{"formula": "Cd2B2O5", "sg": "P-1", "expt.": "volume 11.68 Å³/atom (293 K, diffraction)", "xc": "DFT (r2SCAN)", "volume [Å³/atom]": 11.7}
{"formula": "Ta4Re", "sg": "I4/m", "xc": "PET-OMat-S (machine-learned potential)", "volume [Å³/atom]": 17.5}
{"formula": "InS", "sg": "P63/mmc", "expt.": "InS (Pnnm): volume 23.29 Å³/atom (diffraction)", "xc": "rev-vdW-DF2", "volume [Å³/atom]": 26.8}
{"formula": "MnPd2F6", "sg": "P42/mnm", "xc": "r2SCAN+U", "volume [Å³/atom]": 13.7}
{"formula": "EuAu", "sg": "Pnma", "xc": "DFT (r2SCAN)", "volume [Å³/atom]": 27.1}
{"formula": "Ag2HfWO6", "sg": "R-3", "xc": "DFT (r2SCAN)", "volume [Å³/atom]": 12.2}
{"formula": "Au2AlBSe4", "sg": "I-4", "xc": "hybrid DFT (HSE06)", "volume [Å³/atom]": 21.4}
{"formula": "Zr2TiZn", "sg": "P4/mmm", "xc": "DFT-PBEsol", "volume [Å³/atom]": 18.8}
{"formula": "Ba3Sc2HfO9", "sg": "P-3m1", "case": "+0.5% (0001) biaxial strain", "xc": "DFT (r2SCAN)", "volume [Å³/atom]": 14.7}
{"formula": "BaPb2O3", "sg": "Immm", "xc": "hybrid DFT (HSE06)", "volume [Å³/atom]": 18.8}
{"formula": "gurimite (Ba3V2O8)", "expt.": "volume 15.79 Å³/atom (diffraction)", "xc": "DFT-PBEsol", "volume [Å³/atom]": 15.5}
{"formula": "greenockite (CdS)", "case": "+1.5% (11-20) biaxial strain", "expt.": "unstrained CdS (P63mc): volume 25.12 Å³/atom (diffraction)", "xc": "Stillinger-Weber (force field)", "volume [Å³/atom]": 25.4}
{"formula": "Ca3Hf2O7", "sg": "Ccce", "xc": "DFT (r2SCAN)", "volume [Å³/atom]": 13.5}
{"formula": "TaInSe2", "sg": "P-6m2", "xc": "DFT-PBEsol", "volume [Å³/atom]": 23.0}
{"formula": "Fe4Ni3", "sg": "I4/mmm", "xc": "DFT (r2SCAN)", "volume [Å³/atom]": 11.4}
{"formula": "Rb2Ag2SeTe", "sg": "P-6m2", "case": "-3% (10-10) biaxial strain", "xc": "PET-MAD-S 1.6 (machine-learned potential)", "volume [Å³/atom]": 30.8}
{"formula": "Y12Zr12ON18", "sg": "P1", "case": "NSP calculation", "xc": "DFT (r2SCAN)", "volume [Å³/atom]": 15.0}
{"formula": "CsRbLa2Th2Ti2O12", "sg": "P1", "xc": "DFT (r2SCAN)", "volume [Å³/atom]": 14.9}
{"formula": "Cu8ZnAl4", "sg": "Pmm2", "xc": "DFT (r2SCAN)", "volume [Å³/atom]": 13.0}
{"formula": "SnGe2Te3", "sg": "Cm", "xc": "DFT (r2SCAN)", "volume [Å³/atom]": 30.0}
{"formula": "BaY2O4", "sg": "Pnma", "xc": "SCAN", "volume [Å³/atom]": 15.5}
{"formula": "Sr2FeNbO6", "sg": "C2/m", "case": "+2.4% [010] uniaxial strain", "xc": "DFT (r2SCAN)", "remark": "not the ground state", "volume [Å³/atom]": 12.7}
{"formula": "Al2RuCu", "sg": "Fm-3m", "xc": "DFT-PBEsol", "volume [Å³/atom]": 13.0}
{"formula": "Ta12Sn3As", "sg": "Pmmm", "xc": "DFT (r2SCAN)", "volume [Å³/atom]": 18.1}